Computed values

According to r2SCAN, silver(I) tellurate [C2/m] (evaluated at temperature T = 300 K) has a force from third-order IFCs as % of that from second-order IFCs at classical thermal displacements of 17, a percentage of the inverse lifetime of heat-carrying phonons due to four-phonon collisions of 15 and a coherences' conductivity κC as a percentage of total lattice thermal conductivity of 5.
According to r²SCAN+rVV10, Zn2HfSe4 [I-4] has a V/N of 26 Å³/atom.
According to r2SCAN, Zn4MnS5 [Cm] has a mean-field critical temperature of 234 K and a Weiss constant θ of -237 K.
At the r2SCAN level, InGa2AlO6 [C2/c] shows a ratio of bulk modulus to shear modulus of 2.30, a longitudinal sound velocity of 7.11 km s⁻¹, a shear sound velocity of 3.73 km s⁻¹, a Debye sound velocity vD of 4.17 km s⁻¹, a Debye temperature θD of 558 K and an amorphous limit of the lattice thermal conductivity of 1.6 W/mK.
According to HSE06, CdB2SiO6 [R-3] has a calculated band-gap energy of 6.1 eV.
At the r2SCAN level, Co3Ga2Ge [Cmmm] shows a CIE 1976 lightness of 73, a b* value of -1 and a CIELAB chroma C* of 1.
According to r²SCAN+rVV10, amorphous Zn75Sn25 oxide (remark: a learned potential made the glass) has a site-averaged O Born charge of -2.07 e, a site-averaged Sn Born charge of 3.90 e and a site-averaged Zn Born charge of 2.12 e.
At the r²SCAN with HSE06 band edges level, substitutional nitrogen on the sulfur site (N(S)) in calcium gallium sulfide [Fddd] (Wyckoff position 32h (0.0, 0.34, 0.5), at the chemical potential limit most favourable to the defect) shows a ΔEf(q = +1) with the Fermi energy at the VBM of 3.91 eV, a ΔEf(q = 0) with the Fermi energy at the VBM of 2.95 eV and a ΔEf(q = -1) with the Fermi energy at the VBM of 3.86 eV.
At the r2SCAN level, Zr2NiPtCu2In2 [P-4m2] shows a bare plasma frequency ωpl of 3.23 eV, an rms band velocity at the Fermi level of 4.33 ×10⁵ m/s, a ρ0λ product of 21.4 ×10⁻¹⁶ Ω m², a minimum plasma frequency of 3.22 eV, a max. plasma freq. of 3.23 eV and a ρ0λ along the best axis of 20.9 ×10⁻¹⁶ Ω m².
At the r2SCAN level, K2SrP4O12 [I-4] shows a maximum thickness-shear-mode (TSM) coupling coefficient k² of 3.3 %, a largest effective e31 of a substrate-clamped film of 0.23 C/m2 and a max. energy harvesting FoM of 1.0 GPa.
At the r2SCAN level, NiRuRh [Imm2] shows a 3d orbital population per Ni atom (occupied states) of 8.8, an occupied Ni 3d band center relative to the Fermi level of -1.99 eV, a 4d orbital population per Ru atom (occupied states) of 7.2, an occupied Ru 4d band center relative to the Fermi level of -3.28 eV, a 4d orbital population per Rh atom (occupied states) of 8.2 and an occupied Rh 4d band center relative to the Fermi level of -3.48 eV.
At the r²SCAN+rVV10 level, PuIClF [R3m] shows an energy above the convex hull of 4 meV atom⁻¹, an E_coh per atom of 4.55 eV/atom, a theoretical density of 6.74 g/cm³ and a spin-orbit-corrected formation energy per atom of -2.683 eV/atom.
At the PBEsol level, RbNaPb2As2 [Cm] shows a B0 of 23 GPa.
At the r2SCAN level, Cu2In2Se3S [C2] shows a B0 of 64 GPa.
At the r²SCAN+U level, Ba2MnSi2O7 [P-421m] (at 300 K) shows a lattice thermal conductivity κL of 2.5 W/mK, a κL (isotopically pure) of 2.5 W/mK, a κL at 100 nm grain size of 1.7 W/mK, a phonon thermal diffusivity Dph of 1.3 mm²/s, a volumetric specific heat at constant volume of 1.92 MJ/(m³ K) and an anharmonic phonon linewidth as a percentage of phonon frequency (weighted by heat capacity) of 2.7.
According to r²SCAN+rVV10, SrHfSb2(10-14) [R-3m] (Sb-terminated, with SrHf beneath) has a displacement of surface antimony atoms away from the middle of the slab of 0.11 angstrom.
According to r2SCAN, Sn4S3Se [Pmmm] has a formation energy from the elements of -0.4 eV/atom.
At the r²SCAN+rVV10 level, rhombohedral graphite (C) [R-3m] (-2.4% biaxial strain in the (0001) plane) shows a V/N of 8 Å³/atom. In the lab, unstrained C (R-3m) shows a volume of 8.74 Å³/atom (diffraction).
At the r²SCAN+U level, Ca6VO8 [I4/mmm] shows an energy above the convex hull of 28 meV atom⁻¹ and a theoretical density of 3.36 g/cm³.
At the r²SCAN+rVV10 level, Cu2InAlSe3S [P1] shows a net magnetization of 0.0 Bohr magnetons per atom.
According to HSE06, substitutional bromine on the sulfur site (Br(S)) in strontium disulfide [I4/mcm] has a charge-state transition level (1+/0) referenced to the VBM of 0.77 eV, a charge-state transition level (1+/0) under the CBM of 1.58 eV, a charge-state transition level (0/1-) referenced to the VBM of 0.95 eV and a charge-state transition level (0/1-) under the CBM of 1.40 eV.
At the r2SCAN level, CaIrCuSi2 [I-4m2] shows an unscreened Drude plasma energy of 5.13 eV, a smallest eigenvalue of the unscreened plasma frequency tensor of 4.82 eV, a ħω of the lowest plasmon of 17.16 eV, a negative of the ratio of the real to the imaginary part of the permittivity at 633 nm of 1.1, an opaque-surface solar absorptance α_sol of 37 % and a visible light transmittance of a 10 nm film of 49 %.
At the r2SCAN level, Mn3Rh12Ir [P4/mmm] shows a Mn 3d projected DOS at the Fermi level (states/eV per Mn atom) of 0.50, a Rh 4d projected DOS at the Fermi level (states/eV per Rh atom) of 1.03 and an Ir 5d projected DOS at the Fermi level (states/eV per Ir atom) of 1.07.
According to r2SCAN, Pd6GaSn2 [P-62m] has a 4d orbital population per Pd atom (occupied states) of 9.4, an occupied Pd 4d band center relative to the Fermi level of -2.90 eV, a 4s orbital population per Ga atom (occupied states) of 1.2, an occupied Ga 4s band center relative to the Fermi level of -6.98 eV, a 4p orbital population per Ga atom (occupied states) of 2.1 and an occupied Ga 4p band center relative to the Fermi level of -3.68 eV.